Simulation summary

Formula  Symmetry  Case  Theory  Bulk modulus B$_{0}$ [GPa]  measured
AlTi  #194  -  DFT-PBEsol  111  AlTi (γ, P4/mmm): bulk modulus 111 GPa
In2AlP2Sb  I-4m2  -  DFT-PBEsol  62  -
HgZn$_{2}$S$_{2}$Te  #156  -  Stillinger-Weber (force field)  85  -
RbLiSe  P4/nmm  -  PET-OMAD-S (machine-learned potential)  23  -
HfPtSn  #216  -  r2SCAN+rVV10  158  -
tantalum oxynitride (TaON)  #29  -  DFT (r2SCAN)  284  -
ordered Ta$_{0.5}$Nb$_{0.5}$Ru  #123  -  MACE-MPA-0 (machine-learned potential)  202  -
MoPt2-type WPt$_{2}$  -  -  DFT (r2SCAN)  316  -
Cs$_{2}$RbI$_{3}$  #164  -  PET-OMAD-S (machine-learned potential)  13  -
Al$_{2}$NP  #156  -  PET-OMAD-S (machine-learned potential)  111  -
MgAlB$_{4}$  #191  -  DFT-PBE  171  -
zinc-blende aluminum phosphide  #216  -  DFT-PBEsol  87  bulk modulus 95 GPa
Y4Sb3P  Pm-3m  -  PET-OMAD-S (machine-learned potential)  65  -
Be$_{2}$AlSbO$_{6}$  #5  -  DFT (r2SCAN)  183  -
aluminum hydride (AlH$_{3}$)  #167  under an applied pressure of 4.5 GPa  DFT (LDA)  63  AlH3 (R-3c) at ambient pressure: bulk modulus 47.9 GPa (298 K, DAC XRD compression)
YScN2  P-4m2  on the lattice of YGaN2  PET-OMat-S+D3(BJ) (machine-learned potential)  168  -
NbWC  #31  -  DFT-PBEsol  302  -
Y2Au5In  P4/mmm  -  DFT (r2SCAN)  106  -
CeGdNi$_{2}$  #38  -  DFT (r2SCAN)  67  -
wurtzite AlSb  P63mc  -  PET-OMAD-S (machine-learned potential)  52  AlSb (zincblende, F-43m): bulk modulus 57 GPa (EDXD)
half-Heusler ZrCoAs  -  -  DFT-PBEsol  168  -
scheelite-type hafnium silicate  -  -  DFT-PBEsol  257  -
TiHfCN  #123  -  DFT (r2SCAN)  269  -
NiRuCu$_{2}$  #139  -  MACE-MPA-0 (machine-learned potential)  185  -
MgIr3Pt2Zn4  P4/mmm  -  DFT (r2SCAN)  199  -
Li$_{5}$Zr$_{2}$  #166  -  DFT (r2SCAN)  25  -
U$_{2}$BC$_{2}$  #139  -  DFT (r2SCAN)  189  -
NbIrGe  #62  -  DFT-PBE  224  -
Al2PAs  P-4m2  -  DFT-PBEsol  79  -
rock-salt lead selenide  #225  -  DFT (LDA)  58  bulk modulus 54.1 GPa
ordered NiSe$_{1.5}$S$_{0.5}$  #148  non-spin-polarized  r2SCAN+rVV10  103  -
MgScS$_{2}$  #166  -  DFT (r2SCAN)  90  -